DFT results

vdW-DF-cx gives yttrium germanide (YGe₃) (#63) a mean atomic volume of 20.2 A^3/atom. r2SCAN, of the electrons alone, at long wavelengths gives radium zinc fluoride (Ra₂ZnF₆) (#225) a real part of the refractive index of 1.590 and a Δn of 0.000. VASP (PBEsol) predicts that CuGaSe₂ containing 10^15 Be atoms/cm³, grown at 350 °C, anion richness 1 (0 = anion-poor, 1 = anion-rich) and copper share 0.83 has an acceptor binding energy of 0.0408 eV and a chemical-potential supersaturation of -0.555 eV. r2SCAN+U gives NiFeO(AsO₄) (#2) a largest local moment of 3.97 Bohr magnetons, a magnetization of 0.13 T and a magnetic energy difference ΔE = E_other − EFM (lowest-energy other order) of -59 meV per magnetic atom. DFT-r2SCAN gives Lu₄BC₅ (#123) a mass density of 9.82 g/cm³, an energy above the lowest-energy combination of other phases of 72 meV per atom, a cohesive energy of 6.66 eV per atom and a DOS(EF) of 0.23 per eV per atom. DFT-PBEsol predicts that Ti2NbSi (I-4) has a current spin polarisation (positive for majority spin) of 0.0 %. r2SCAN+rVV10 gives Tl₃SbS₄ (#217) a formation energy per atom of -0.36 eV per atom. B3LYP gives indium aluminum nitride (InAl₂N₃) (#119) a calculated band gap Eg of 3.45 eV. DFT-r2SCAN gives Ca2Pt2Ag (Immm) a magnetic moment of 0.00 μB/atom. a learned potential, harmonic, on a structure that the potential relaxed and DFT didn't gives Li₂AgAsSe₄ (#121) a lowest zone-center optical phonon frequency (MLIP, imaginary shown as negative) of 28 cm-1, a highest Γ-point phonon frequency without LO-TO splitting (machine-learning potential) of 394 cm-1, a lowest phonon frequency at cell-doubling wavevectors from a machine-learning potential (negative if imaginary) of 26 cm-1, a MLIP minimum phonon frequency ω_min (negative if imaginary, otherwise 0) of 0 cm-1, a MLIP maximum phonon frequency of 414 cm-1 and a first moment of the normalised phonon DOS from a machine-learned potential of 194 cm-1. DFT-r2SCAN gives copper zinc aluminum sulfide (CuZn₂AlS₄) (#82) a mass density of 3.83 g/cm³, an energy above the lowest-energy combination of other phases of 3 meV per atom and a cohesive energy of 3.75 eV per atom. r2SCAN+rVV10 gives BaGeF6 (R-3m) a formation energy per atom of -3.42 eV per atom. HSE06 with charge correction, and PBE+U band edges corrected to HSE06 gives As-doped Al₁₀Ga₂₆N₃₆ a transition level referenced to the VBM of 0.7454 eV and a luminescence photon energy of 2.76 eV. DFT-PBE predicts that Na₂B₄O₇ (#149) has a magnetic moment of 0.00 μB/atom. PBEsol with the coupling to phonons gives intermetallic LiBa₂Cd (#225) a Sommerfeld constant γ of 14.72 mJ/(mol K²). RPBE gives lithium oxide (Li₂O) (#225) a formation energy per atom of -1.77 eV per atom. As measured, it has a formation enthalpy of -596.9 kJ/mol (298 K). phonons alone in r2SCAN, at 300 K predicts that CaNiBN (#129) has a mean free path of conduction electrons at room temperature with the r2SCAN meta-GGA of 11.3 nm. DFT-PBEsol gives C54 TiSi2 (Fddd) (at 8 GPa) a distance from Ti to its farthest first-shell neighbor of 2.699 Å and a relative change in volume ΔV/V0 of -4.663 %. r2SCAN+D4 predicts that IrAsI (#164) has a formation energy per atom of -0.23 eV per atom. DFT-r2SCAN gives rubidium copper cobalt fluoride (RbCuCoF₆) (#15) a largest altermagnetic band splitting of 0.33 eV, a mean altermagnetic band splitting of 0.087 eV and an energy gain of the most stable altermagnetic configuration over the lowest non-altermagnetic one of 11.4 meV per magnetic atom. r2SCAN+rVV10 predicts that intermetallic NbMo₃Re₃ (#187) has a formation energy per atom of 0.00 eV per atom. DFT-PBEsol predicts that Li3Cu2P2 (R-3m) has a magnetic moment of 0.00 μB/atom. PBEsol, at 300 K with vibrations gives TiP-type ZrAs (#194) an atomic volume at room temperature with phonon contributions (PBEsol) of 20.02 A^3/atom. In the lab, it shows a volume of 20.16 Å³/atom (diffraction). DFT-PBEsol gives intermetallic TaW₃ (#65) an a-axis lattice constant of 3.179 Å, a lattice parameter b of 4.510 Å, a length of lattice vector c of 8.992 Å, a mass density of 18.87 g/cm³ and a mean nearest-neighbor separation of 2.728 Å.